Calculated properties

- half-Heusler ZrRuSb(110), 19.9 Å thin film: HISS calculated band gap 0.00 eV
- Y3Pd2Sn7 (space group R-3m): DFT-PBEsol calculated band gap 0.00 eV
- In12Ga4Rh2O15 (space group Pmn21): DFT-HSE06 calculated band gap 2.39 eV
- Sc2CrH6(111) (space group Fm-3m), 11.2 Å thin film: HLE16 calculated band gap 0.56 eV
- HgTe (space group F-43m), at 1 GPa: AM05 calculated band gap 0.00 eV [measured: HgTe (zincblende, F-43m) at ambient pressure: band gap 0.0 eV (298 K, zero-gap, direct)]
- IBrCl2 (space group P-1): HSE06+D3(BJ) calculated band gap 2.49 eV
- TeO3 (space group P-31c): DFT-HSE06 calculated band gap 2.46 eV [measured: TeO3 (VF3-type rhombohedral (phase I, beta-TeO3), R-3c): band gap 3.25 eV (powder)]
- Ca2IrAlO6 (space group C2/m): TPSS calculated band gap 0.00 eV
- Cs4Pu3Si4O17 (space group C2/m): DFT-r2SCAN calculated band gap 0.38 eV
- Cs2SrV2O7 (space group C2/c): DFT-HSE06 calculated band gap 5.14 eV
- PdBr2 (space group Pa-3): HISS calculated band gap 0.00 eV
- BaSr2In2O6 (space group I4/mmm): DFT-HSE06 calculated band gap 2.11 eV